Calculated properties

## IrLa3O18Si6 [P3, trigonal]
DFT (r2SCAN) results
atomic volume: 13.8 Å3/atom

## HfNb2Pd9 [I4/mmm]
DFT (r2SCAN) results
atomic volume: 15.5 Å3/atom

## AgNa2ORbS [Pmn2_1, orthorhombic]
vdW-DF3-opt2 results
atomic volume: 23.8 Å3/atom

## PdSr2 [Fm-3m, cubic]
MACE-MPA-0 (machine-learned potential) results
atomic volume: 35.9 Å3/atom

## FeGeLa [P4/nmm, tetragonal]
MACE-MPA-0 (machine-learned potential) results
atomic volume: 20.7 Å3/atom

## Co2NiSi [P4/mmm, tetragonal]
DFT (r2SCAN) results
atomic volume: 10.7 Å3/atom

## Ag3O6Zr [R-3, rhombohedral]
DFT (r2SCAN) results
atomic volume: 13.1 Å3/atom

## Sr4Ir4AlCdSi2 [I4mm]
hybrid DFT (HSE06) results
atomic volume: 24.2 Å3/atom

## nickel monophosphide (NiP) [Pbca, orthorhombic]
r2SCAN+rVV10 results
atomic volume: 12.4 Å3/atom
measured: volume 12.72 Å³/atom (diffraction)

## CoRh2 [P4/nmm, tetragonal]
DFT (r2SCAN) results
atomic volume: 12.9 Å3/atom

## ScAlCO [P63mc]
DFT (r2SCAN) results
atomic volume: 11.6 Å3/atom
measured: ScAlCO (R-3m): volume 11.55 Å³/atom (293 K, diffraction)

## Cu7Ge8S24Sb5 [P1, triclinic]
optB86b-vdW results
atomic volume: 23.0 Å3/atom

## KLiMg3O4 [Cm]
DFT (PBEsol) results
atomic volume: 12.3 Å3/atom

## cesium neptunate (Cs2NpO4) [I4/mmm, tetragonal]
DFT (r2SCAN) results
atomic volume: 20.4 Å3/atom

## PdAuIn2 [P4/mmm], at 10 GPa
HSE12 results
atomic volume: 17.3 Å3/atom

## HfO6Pb2Ti [Cm, monoclinic]
MACE-MPA-0 (machine-learned potential) results
atomic volume: 14.8 Å3/atom